crystal; space group; system; method; remark; result; experiment
trigonal Mn3La2SrO9; P-3m1, #164; -; HSE06; -; theoretical energy band gap 0.00 eV; -
rhombohedral GaInO3; R-3, #148; -; r2SCAN; -; formation energy from the elements -1.93 eV atom⁻¹; -
monoclinic AlZnAu2; Cm, #8; -; r2SCAN; -; "perceptual lightness L* 87; CIELAB a* 3; b* 3; colour coordinate C* (CIELAB) 4"; -
monoclinic Al2Cu2TeSe3; C2, #5; -; DD-r2SCANH with spin-orbit coupling; -; theoretical energy band gap 2.21 eV; -
KMgCrF6; P-31c; -; HSE06; -; theoretical energy band gap 6.01 eV; -
In3AlN3P; P3m1; (11-20) surface, 8.9 Å film; CHGNet 0.3.0 (machine-learned potential); -; surface formation energy 0.33 J/m2; -
BaCa3(CO3)4; R32; -; r2SCAN; -; "distance to the convex hull 21 meV atom⁻¹; E_coh per atom 6.06 eV atom⁻¹; theoretical density 3.06 g/cm3"; -
monoclinic AgPuS2O8; C2/m, #12; -; r2SCAN; -; magnetization M 0.42 μB per atom; -
In6Ga5Sn; C2/m; -; r2SCAN; -; "free-carrier plasma frequency 7.26 eV; square root of the mean-square Fermi velocity 10.7 ×10⁵ m/s; λ × ρ0 10.7 ×10⁻¹⁶ Ω m²; smallest intraband plasma frequency 6.73 eV; largest principal plasma frequency 7.62 eV; ρλ product along the best axis 9.85 ×10⁻¹⁶ Ω m²"; -
Pnma Ca2SiO4(100) on Pmn21 Cu2MgSiSe4(110); -; -; r2SCAN+rVV10; -; "work of separation (WoS) 0.97 J/m2; d_min (film–substrate) 2.11 Å; interfacial dipole energy -2.87 eV"; -
tetragonal Al3Ni2; I4/mmm, #139; -; r2SCAN+rVV10; -; D(E) averaged from about 0.2 eV below to about 0.2 eV above EF 0.248 states/eV per atom; -
orthorhombic TiBrCl2; Amm2, #38; -; r2SCAN+U+rVV10; -; "Vzz(Ti) -9.56 ×10²¹ V/m²; EFG asymmetry parameter η at the Ti site 0.05; absolute value of eQV_zz/h at the titanium nucleus 57.1 MHz; highest NQR transition frequency for Ti 12.2 MHz; Vzz(Br) -15.8 ×10²¹ V/m²; EFG asymmetry parameter η at the Br site 0.52"; -
trigonal zirconium ditelluride; P-3c1, #165; -; r2SCAN+D4; -; formation energy from the elements -1.04 eV atom⁻¹; ZrTe2 (P-3m1): formation enthalpy = -294.1 kJ/mol (powder, 298.15 K, fluorine combustion calorimetry)
VMoPd3; C2/m; -; r2SCAN; -; electronic DOS at the Fermi energy 0.81 per eV per atom; -
tetragonal AlInZr2; I-4m2, #119; -; PET-OMat-S (machine-learned potential); -; bulk modulus K 92 GPa; -
monoclinic Sm3O7As; P21/c, #14; -; HSE06; 4f levels left out; theoretical Eg^dir 4.25 eV; -